How well do first-principles methods describe UO2 (Fm-3m)?

Cohesive energy: calculated: r2SCAN+rVV10 7.59 eV/atom; DFT-r2SCAN 7.39 eV/atom | experiment: 7.28 eV per atom (cubic, atomization enthalpy at 298 K, thermochemical cycle)
Shear modulus: calculated: DFT-PBE 87.5 GPa; B3LYP 85 GPa; revTPSS 90.3 GPa; HSEsol 98.1 GPa; vdW-DF-cx 96.1 GPa; rev-vdW-DF2 93.5 GPa; r2SCAN+D4 88.3 GPa; DFT (LDA) 104 GPa; DFT-PBEsol 97.3 GPa; optB86b-vdW 93.6 GPa; BEEF-vdW 78.7 GPa; optB88-vdW 90.6 GPa; DFT-r2SCAN 86.6 GPa; r2SCAN+rVV10 89.4 GPa | experiment: 87.5 GPa (single crystal, 298 K, Voigt-Reuss-Hill average of ultrasonic single-crystal constants); 83 GPa (uraninite, 298 K); 83.41 GPa (fluorite, 296 K, Hill average of measured single-crystal constants, ultrasonic pulse)